Calculations on SrCaS2 (R-3m) with DFT-PBEsol yield a V/N of 24.4 Å3/atom.
With DFT-PBEsol, we obtain for BaSrAsCl (R3m, No. 160) a V/N of 32.6 Å3/atom.
Calculations on L12 TiPt3 (Pm-3m) (at 4 GPa) with hybrid DFT (HSE06) yield a V/N of 14.7 Å3/atom. Measurements on TiPt3 (Pm-3m) at ambient pressure find a volume of 14.80 Å³/atom (diffraction).
Calculations on Al₅LiIr₆ (Cmmm, No. 65) (uniaxial strain ε = +1% along [001]) with PET-OMat-S (machine-learned potential) yield a V/N of 13.5 Å3/atom.
With MEAM (force field), we obtain for Cr3Si-type PtMo₃ ((001) in-plane biaxial strain of -2%) a V/N of 14.1 Å3/atom. In the lab, unstrained PtMo3 (Pm-3n) shows a volume of 15.50 Å³/atom (diffraction).
Calculations on GeCl₂Br₂ (C2/c, No. 15) with PET-OMat-S+D3(BJ) (machine-learned potential) yield a V/N of 32.5 Å3/atom.
Calculations on Ge₅Si₃ (P4̄3m, No. 215) with PET-OMat-S (machine-learned potential) yield a V/N of 22.4 Å3/atom.
Calculations on CaHOBr (P63mc) with DFT-PBEsol yield a V/N of 16.8 Å3/atom.